First-principles data

According to r2SCAN+rVV10, neutral V_Pd in CsCl-type CaPd [Pm-3m] (32-atom host supercell, Ca-rich regime) has a defect formation enthalpy ΔH_f of -0.18 eV.
According to r²SCAN, HfMn3P2 [C2/m] has a ΔE_f of -0.72 eV per atom.
According to r2SCAN+U+rVV10, BeFe2Br8 [P1] has a largest local spin moment inside an integration sphere of 3.84 Bohr magnetons.
Experiment gives HfCo (Pm-3m) a formation enthalpy of -85.7 kJ/mol, or -0.444 eV per atom (by direct synthesis calorimetry). At the r²SCAN level, B2 HfCo [Pm-3m] shows a ΔE_f of -0.41 eV per atom.
At the r²SCAN level, InRhO3 [Pnma] shows a mean atomic volume of 11.0 Å³/atom.
At the r²SCAN level, Pd2AuZn6 [P-62m] shows a ΔE_f of -0.30 eV per atom.
At the r²SCAN level, NaCu2LaP2 [P-3m1] shows a mean atomic volume of 19.0 Å³/atom.
At the r²SCAN level, La2Pd3Ga9 [C2/c] shows a maximum ρλ over the transport axes of 27.9 ×10⁻¹⁶ Ω m².
At the r²SCAN level, K3TmSb2O6 [P-3m1] shows an electron DOS effective mass of 1.2 m_0, a CB effective density of states at 300 K of 3.1e+19 per cm³, an E_CB2 − E_CB1 of 1.14 eV, a hole effective mass m_p* of 1.3 m_0, a hole DOS effective mass of 1.2 m_0 and an effective density of states for holes at T = 300 K of 3.5e+19 per cm³.
At the r²SCAN level, Hf6Zr2N [Fm-3m] shows a principal component of the electric field gradient at the hafnium site of -12.2 ×10²¹ V/m², a Hf quadrupolar asymmetry parameter η_Q of 0.00, a size of the Hf NMR quadrupolar coupling C_Q of 994 MHz, a highest pure quadrupole resonance frequency of hafnium of 213 MHz, a principal component of the electric field gradient at the zirconium site of 0.00 ×10²¹ V/m² and a principal component of the electric field gradient at the nitrogen site of 0.00 ×10²¹ V/m².
When Mo2N (fcc, Fm-3m) is measured, the Young's modulus is 401 GPa (film, nanoindentation). At the vdW-DF2 level, tetragonal dimolybdenum nitride shows an isotropic shear modulus of 59.2 GPa, a polycrystalline elastic modulus E of 165 GPa, an isotropic transverse contraction ratio of 0.392, a single-crystal elastic constant C11 of 432 GPa, a single-crystal elastic constant C12 of 124 GPa and a single-crystal elastic constant C13 of 214 GPa.
At the r²SCAN level, Ta2RhPt [P4/mmm] shows a reflectance at 450 nm of 55 %, a reflectance at 550 nm of 60 %, a reflectance at 633 nm of 57 % and a reflectance at 650 nm of 56 %.
According to r2SCAN+rVV10, Tb5CuBi3 [P-62m] has a per-atom electron population of the occupied Tb(5d) states of 2.3, a centroid of the occupied Tb 5d PDOS (E_F = 0) of -2.00 eV, a per-atom electron population of the occupied Cu(3d) states of 9.7, a centroid of the occupied Cu 3d PDOS (E_F = 0) of -3.43 eV, a per-atom electron population of the occupied Bi(6s) states of 1.6 and a centroid of the occupied Bi 6s PDOS (E_F = 0) of -11.39 eV.
At the r²SCAN level, Ca3Rh3Zn [Cmcm] shows an interband contribution to ε_2 at 0.5 eV of 36, an interband contribution to ε_2 at 0.75 eV of 38, an interband contribution to ε_2 at 1 eV of 28, an interband contribution to ε_2 at 1.25 eV of 29, an interband contribution to ε_2 at 1.5 eV of 26 and an interband contribution to ε_2 at 2 eV of 18.
At the GGA-PBEsol level, Sr2ZrMnO6 [Fm-3m] (remark: not the ground state) shows a wavenumber of the lowest-lying optical phonon at the Brillouin zone centre (negative if imaginary) of -99.20 cm⁻¹.
At the HSE06 level, Li on Mg's site in MgIn2SnAs4 [I-42m] shows a (0/-) CTL above the VBM of 0.03 eV and a (0/-) CTL below the CBM of 0.89 eV.